First-principles data

With DFT-LDA, we obtain for L12 Ni₃Ge a V/N of 11 Å^3/atom.
Calculations on a P vacancy (V_{P}) in In₃AsP₂ [Cc] (Wyckoff 4a (0.38, 0.42, 0.13), at the chemical potential limit that most favors the defect) with r²SCAN+rVV10 with HSE06 band edges (remark: further charges may be stable) yield a formation energy ΔEf with the Fermi level at the center of the bandgap of 1.85 eV.
With r2SCAN meta-GGA, we obtain for Na₃MnH₆ (sodium manganese hydride) [R3̄] a V/N of 11 Å^3/atom.
With r2SCAN meta-GGA, we obtain for BaYbSi4N7 [P63mc] (at 600 K) a frequency at 50% cumulative lattice thermal conductivity of 67 1/cm and a frequency at 90% cumulative lattice thermal conductivity of 292 1/cm.
With DFT-LDA, we obtain for Fe on the Mo site (Fe_{Mo}) in rhombohedral MoB₂ (1 in every 8 substituted) a density of states N(E) averaged over approximately EF ± 0.4 eV of 0.358 states/eV per atom.
With r²SCAN+U, we obtain for Fe₂P₂O₇ [P1̄] a magnetization M of 0.0 μB/atom.
With r²SCAN+rVV10, we obtain for Y4Ga4O11 [P1] a V/N of 12 Å^3/atom.
With HSE06+D3, we obtain for Ba3Bi2TeO9 [P-3c1] a unit-cell parameter a of 6.151 Å and a unit-cell parameter c of 14.577 Å. When it is measured, a = 6.183, c = 14.864 Å (diffraction).
With PBEsol+DMFT, we obtain for a RhAsTe(001) slab [P2₁3] (d_slab = 6.2 Å) a largest long-lived d-shell local moment in the paramagnetic state of 0.018 μB and a highest instantaneous on-site magnetic moment of the d electrons of 1.157 μB.
With PBE0, we obtain for low-cristobalite GaPO₄ a computed minimum direct energy gap of 7.383 eV. As measured, GaPO4 (P3121) has a band gap of 7.1 eV.
With r²SCAN shifted to the HSE06 gap, we obtain for NaOsO₃ (sodium osmium oxide) [Pnma] a refractive index at 589 nm for light polarized along a of 5.64, a refractive index nb at 589 nm of 5.37 and a n (E ∥ c, λ = 589 nm) of 5.47.
With r2SCAN meta-GGA, we obtain for ScTa₆Ge (scandium tantalum germanide) [Pmmm] a computed energy gap of 0.0 eV.
With DD-RSH-CAM, we obtain for neodymium-site cobalt in NdBi2O4I [P4/mmm] (remark: 4f levels left out) an acceptor ionization energy (0/−1) of 0.41 eV and a (0/−1) thermodynamic transition level below the conduction band edge of 2.05 eV.
With r2SCAN meta-GGA, we obtain for YCuF₆ (yttrium copper fluoride) [R3̄] a computed largest spacing between adjacent energy levels near the Fermi level of 5.654 eV and a computed energy of the lowest unoccupied state relative to the highest occupied state of 2.066 eV.
With HSE06+SOC, we obtain for electrons in Cu2HgSnSeS3 [Cm] a maximum PF/τ at 900 K with a Seebeck coefficient of at least 100 μV/K in magnitude of 6.4 ×10¹⁰ W/(m K² s).
With DD-r²SCANH, we obtain for SrAuO2 [C2/m] a computed energy gap of 3.3 eV.